Bi$_{2}$Rh$_{3}$S$_{2}$ (I2$_{1}$3) by r²SCAN => density of states at the Fermi energy including spin-orbit interaction 0.72 per eV per atom
ZnRhNb (P-62m) by r²SCAN => worst-axis ρ$_{0λ}$ 17.3 ×10⁻¹⁶ Ω m²
AlCu (Pnma) by r²SCAN => spectral extent of optical hyperbolicity 0.00 eV, interband ε$_{2}$ averaged over 800–2500 nm 30
LaBa$_{5}$Te$_{6}$ (C2/m) by r2SCAN+rVV10 => density of states at the Fermi energy 0.27 per eV per atom
Ag$_{2}$GeS$_{3}$ (Cc) by r2SCAN+D3(BJ)-ATM => hole eff. mass (directional harmonic avg.) 0.512 m₀
Ir$_{2}$CoV (P4/mmm) by r²SCAN => main component V$_{zz}$ of the EFG tensor at V -1.82 ×10²¹ V/m², η$_{Q}$(V) 0.00, abs(C$_{Q}$) for V 2.29 MHz, highest NQR transition frequency for V 0.491 MHz, main component V$_{zz}$ of the EFG tensor at Co -3.19 ×10²¹ V/m², η$_{Q}$(Co) 0.00
KSCN (Pbcm) by r²SCAN => elastic shear modulus 11 GPa, elastic modulus (E) 27 GPa
SbTeI (C2/m) by rVV10 => average volume per atom 37 Å^3/atom; vs lab value: volume 34.63 Å³/atom (diffraction)